Simulation summary

Q: What does r2SCAN+D3(BJ) give for C₂N₄O₄S₃ [C2/c] (at 1.5 GPa)?
A: The lattice parameter a is 13.25 Å, the lattice constant b is 8.228 Å, the c-axis length is 8.084 Å, the ρ_calc is 2.245 g cm⁻³, the mean nearest-neighbor separation is 1.378 Å and the shortest S–neighbor distance in the first coordination shell is 1.558 Å.
In experiments on C2N4O4S3 (C2/c), b = 8.436 Å (single crystal, 293 K, single-crystal X-ray diffraction, on the paper's own axes).

Q: What does r2SCAN+D3(BJ) give for BBrClI [P2₁/m] (at 1 GPa)?
A: The wavenumber of the lowest-lying optical phonon at the Brillouin zone centre (negative if imaginary) is 29.90 cm⁻¹.

Q: What does r²SCAN give for La4GeCBi [Cmcm]?
A: The density of states at the Fermi energy including spin-orbit interaction is 0.48 per eV per atom.

Q: What does r²SCAN give for K₃O₈PaV₂ [C2/m]?
A: The spacing between the uppermost valence band and the next one of like spin is 0.00 eV.

Q: What does r²SCAN give for Ge₂NbNi₄ [P4₂/mnm]?
A: The interband imaginary permittivity ε″ at 3 eV is 12 and the interband imaginary permittivity ε″ at 5 eV is 9.1.

Q: What does r²SCAN give for CaHg₂ [P6/mmm]?
A: The elastic constant C11 is 105 GPa, the elastic constant C12 is 53.4 GPa, the elastic constant C13 is 21.3 GPa, the elastic constant C33 is 51.5 GPa and the elastic constant C44 is 13.7 GPa.

Q: What does phonons at Γ and the response to a field (r2SCAN) give for CdP2 [Pna21]?
A: The static permittivity entered in the AMSET transport calculation is 10.6 and the effective phonon energy for polar optical scattering is 24 meV.

Q: What does r2SCAN+rVV10 give for GeSe/ZrNI bilayer?
A: The E_bind is 16.95 meV/Å^2, the separation between the two sheets is 3.543 Å and the interface dipole barrier is 0.119 eV.

Q: What does r2SCAN with HSE06 band edges give for a P-for-Si substitution in FNa₅O₁₆Pr₄Si₄ [I-4] (remark: 4f levels left out)?
A: The ε(+1/-1) − Ev is 5.24 eV and the Ec − ε(+1/-1) is 1.00 eV.

Q: What does HSE06+D3 give for AgBe₂GaTe₄ [I-42m]?
A: The calculated minimum direct band gap is 2.63 eV, the ρ_calc is 5.86 g cm⁻³ and the ΔE vs. competing phases is 42 meV per atom.

Q: What does r²SCAN give for O₄PdTi [Cmmm] (at 600 K)?
A: The upper cut-off frequency enclosing 50% of the integrated spectral thermal conductivity κ(ω) for 100 nm grains is 145 cm⁻¹ and the upper cut-off frequency enclosing 90% of the integrated spectral thermal conductivity κ(ω) for 100 nm grains is 332 cm⁻¹.

Task: estimate the HISS result for the (100) CdPb₄Te₅ surface [C2/m] (11.6 Å film).
Answer: calculated minimum vertical band gap 1.123 eV

Task: estimate the r²SCAN result for Pb₃Se₄Sn₂Te [R3m] (+2.25% shear strain between [0001] and [1-100]) (remark: doubtful: the cells may differ in a second way, such as a distortion that only some of them made, so their differences needn't come from the stated change).
Answer: strain energy 0.268 meV per atom and shear stress 0.645 GPa

Task: estimate the r²SCAN result for Be₅CdS₅Se [P3m1].
Answer: εs 7.9

Q: What does r²SCAN give for Sc2MgZrRh4 [R-3m]?
A: The interband imaginary permittivity ε″ at 3 eV is 11 and the interband imaginary permittivity ε″ at 5 eV is 13.

Q: What does r²SCAN give for CrMn₃W₂ [R-3m]?
A: The bare intraband plasma frequency ħω_p is 3.77 eV, the lowest volume plasmon energy Ep is 22.62 eV, the solar-weighted absorptance of an optically thick sample is 40 %, the daylight transmittance of a 10 nm film is 13 %, the width of the hyperbolic region is 0.00 eV and the average interband contribution to Im(ε) in the 800–2500 nm range is 42.

Task: estimate the GW (G₀W₀@r2SCAN) result for LaInO3 [P63/mmc].
Answer: calculated minimum direct band gap 4.23 eV, QP weight at the VBM 0.76, Z_CBM 0.83, calculated band gap with SOC 3.95 eV and calculated min. direct gap (incl. SOC) 4.23 eV

Q: What does r²SCAN give for As₄Ni₄Ti₃ [I-42m]?
A: The nearest-neighbour bond length d(Ni–As) is 2.39 Å and the nearest-neighbour bond length d(Ti–Ni) is 2.39 Å.

Q: What does r²SCAN give for AsSn₂Ti₆ [P-62m]?
A: The electron–phonon coupling constant λ is 0.20, the proportion of the total e-ph coupling strength λ carried by the three lowest-lying branches is 20 %, the Tc is 0.00 K, the anisotropic Tc is 0.00 K, the phonon-enhanced Sommerfeld coefficient is 10 mJ/(K² mol of formula units) and the D(EF) including both spins is 0.41 per eV per atom.

Task: estimate the r²SCAN result for Al₃CuHf₃IrRh [P-6].
Answer: Cu-site Vzz 4.13 ×10²¹ V/m², EFG asymmetry (Cu) 0.00, absolute value of eQV_zz/h at the copper nucleus 22.0 MHz, highest nuclear quadrupole resonance frequency of copper 11.0 MHz, Al-site Vzz 1.67 ×10²¹ V/m² and EFG asymmetry (Al) 0.92

Task: estimate the r²SCAN result for Ga₂O₆Sr₃ [I4/mmm].
Answer: E_above_hull 16 meV per atom, cohesive energy per atom 5.20 eV per atom and ρ_calc 5.53 g cm⁻³

Task: estimate the HSE06 result for In₂S₈Ti₃ [C2/m].
Answer: calculated bandgap energy 0.97 eV

Q: What does r²SCAN give for Cr4GeSiC2 [P-6m2]?
A: The Cr 3d projected DOS at the Fermi level (states/eV per Cr atom) is 1.07, the Ge 4s projected DOS at the Fermi level (states/eV per Ge atom) is 0.013, the Ge 4p projected DOS at the Fermi level (states/eV per Ge atom) is 0.25, the Si 3p projected DOS at the Fermi level (states/eV per Si atom) is 0.095 and the C 2p projected DOS at the Fermi level (states/eV per C atom) is 0.11.

Task: estimate the PET-OMat-S (machine-learned potential) result for Bi₃Fe₂Pt₂SbZr₄ [C2].
Answer: bulk elastic modulus 125 GPa

Task: estimate the r2SCAN+DMFT at 600 K result for ZrNbO4 [I41md] (double counting: following, bands: r2scan, kelvin: 600).
Answer: share of the density of states projected onto magnetic ions at the poorer gap edge in dynamical mean-field theory (0 if there is no gap or a wide band sets it) 0.00 %

Q: What does r²SCAN give for Al₂Ru₃Ta [P4/mmm]?
A: The bare intraband plasma frequency ħω_p is 4.93 eV, the unscreened plasma energy (minimum over polarisation directions) is 4.63 eV, the lowest volume plasmon energy Ep is 23.89 eV, the solar-weighted absorptance of an optically thick sample is 50 %, the daylight transmittance of a 10 nm film is 21 % and the width of the hyperbolic region is 0.00 eV.

Task: estimate the HSE06 result for LaLiSe₂ [P2₁/c].
Answer: calculated minimum direct band gap 2.54 eV and calculated band gap with SOC 2.16 eV

Q: What does r²SCAN give for AgCa₄Ga [C2/c]?
A: The real part of the dielectric function at 633 nm is -9.9 and the imaginary dielectric function ε2(633 nm) is 9.8.

Q: What does rSCAN give for Cd₄SSeTe₂ [P3m1]?
A: The calculated minimum vertical band gap is 0.515 eV.

Task: estimate the PBEsol result for Ge₃La₂Ni₄Zn [P-4m2] (on the lattice of La2Rh4ZnGe3).
Answer: wavenumber of the lowest-lying optical phonon at the Brillouin zone centre (negative if imaginary) 58.68 cm⁻¹

Task: estimate the r2SCAN+rVV10 result for the (111) surface of BaS3 [P21212] (ending in S over BaS, from the bulk band edges).
Answer: surface electron affinity 3.40 eV

Q: What does r2SCAN with HSE06 band edges give for a F-for-O substitution in Ba₂BiO₆Sb [C2/m] (site 8j at 0.03 0.27 0.3)?
A: The ε(+1/-1) − Ev is 2.45 eV.